Calculated properties

* Ca2PI [R-3m], at 4 GPa: PET-OMat-S (machine-learned potential) volume per atom 27.2 A^3/atom [measured: Ca2PI (R-3m) at ambient pressure: volume 29.75 Å³/atom (diffraction)]
* GaAl4As3Sb2 [Cm], Sn substituting for Sb (site 1 of 2), 1 in 6: PBEsol+D3(BJ) (remark: doubtful) cell spin magnetic moment 0.156 Bohr magnetons, largest on-site spin moment 0.016 Bohr magnetons
* lithium hexafluorophosphate (LiPF6) [R-3]: r2SCAN+rVV10 energy above the lowest-energy combination of other phases 45 meV per atom
* CaAg2Cl4 [Cmmm]: r2SCAN+rVV10 volume per atom 23.8 A^3/atom
* CaTi(BO3)2 [R-3]: r2SCAN highest Γ-point phonon frequency without LO–TO splitting 1226 1/cm, wavenumber of the most intense Raman band in the 700–1400 cm⁻¹ region 1226 1/cm, absolute Raman efficiency of the dominant line in the 700–1400 cm⁻¹ window 196.6 10⁻⁹ per cm and steradian, combined scattering efficiency of all Raman peaks from 700 to 1400 cm⁻¹ (longitudinal optical phonons omitted) 230.7 10⁻⁹ per cm and steradian, area of the dominant Raman band in the 700–1400 cm⁻¹ window normalised to the whole-spectrum area 31 %
* IrSeI [P3m1]: r2SCAN+rVV10 ρ_calc 9.05 g/cm³, cohesive energy 4.10 eV/atom
* ordered CdTe0.75S0.25 [P-43m]: PBEsol bulk modulus 46 GPa
* copper(I) tetrathiophosphate (Cu3PS4) [Pmn21]: r2SCAN+rVV10 ρ_calc 4.29 g/cm³, energy above the lowest-energy combination of other phases -83 meV per atom, cohesive energy 3.91 eV/atom
* cristobalite-type BAsO4 [I-4], +1.5% biaxial strain in the (001) plane: PBEsol polycrystalline transverse sound velocity 3.400 km s⁻¹, Debye temperature from elastic wave velocities 489.7 K
* ordered Ge0.5Si0.5C [P-6m2], -3% uniaxial strain along [1-100]: PET-OMat-S+D3(BJ) (machine-learned potential) E_strain 14.21 meV per atom, uniaxial stress (tension positive) -11.27 GPa
* GaBNP [P3m1], -1.5% biaxial strain in the (0001) plane: r2SCAN harmonic average of the effective mass of holes over crystal directions 0.385 m_0, E_strain 7.714 meV per atom, average in-plane stress (tensile positive) -6.988 GPa
* L11 PtAg: AM05 volume per atom 15.5 A^3/atom
* ordered Sn0.5Ge0.5O2 [I-4m2], -1.5% biaxial strain in the (100) plane: PBEsol calculated E_g^dir 2.092 eV
* NiCoF4 [P21/c]: r2SCAN formation enthalpy -2.22 eV/atom
* B2NAs [P-4m2], -1% biaxial strain in the (001) plane: r2SCAN E_strain 2.902 meV per atom, average in-plane stress (tensile positive) -4.712 GPa
* sodium orthogermanate (Na4GeO4) [I-4]: r2SCAN ρ_calc 2.40 g/cm³, cohesive energy 3.92 eV/atom
* cuprite red copper oxide, at 16 GPa: PBEsol harmonic average of the effective mass of holes over crystal directions 0.209 m_0, elastic constant C11 201.9 GPa, elastic constant C12 201.6 GPa, elastic constant C44 -14.41 GPa [measured: Cu2O (Pn-3m) at ambient pressure: hole mass 0.56 m_e, C44 12.1 GPa (pulse-echo); Cu2O (cuprite, Pn-3m) at ambient pressure: C11 126.1 GPa (293 K); Cu2O (cuprite, simple cubic, Pn-3m) at ambient pressure: C12 105 GPa (quoted earlier experiment)]
* K(PF6)Kr2 [Fm-3m]: r2SCAN ρ_calc 3.11 g/cm³, energy above the lowest-energy combination of other phases 56 meV per atom, cohesive energy 3.30 eV/atom
* ordered Sr0.75Ca0.25S [Pm-3m]: GLLB-SC harmonic average of the effective mass of holes over crystal directions 0.630 m_0
* hexagonal WC [P-6m2], +1.5% biaxial strain in the (10-10) plane: PBEsol wavenumber of the lowest-lying optical phonon at the Brillouin zone centre (negative if imaginary) 550.1 1/cm, total EPC strength λ 0.162, mean free path l_e of conduction electrons at room temperature 25.82 nm
* KNaSO4 [P3m1]: G0W0@r2SCAN smallest vertical quasi-particle gap at the G₀W₀ level with an r²SCAN reference 9.13 eV, E_g,dir − E_g (G0W0 on r2SCAN) 0.04 eV
* SiSn [P-6m2], -1.6% biaxial strain in the (0001) plane: PBEsol bulk modulus 69 GPa
* InSn2Br4Cl [I4/mcm]: r2SCAN volume per atom 30.9 A^3/atom
* MgF2 [Pa-3]: HSE06 total magnetic moment per atom 0.00 μB/atom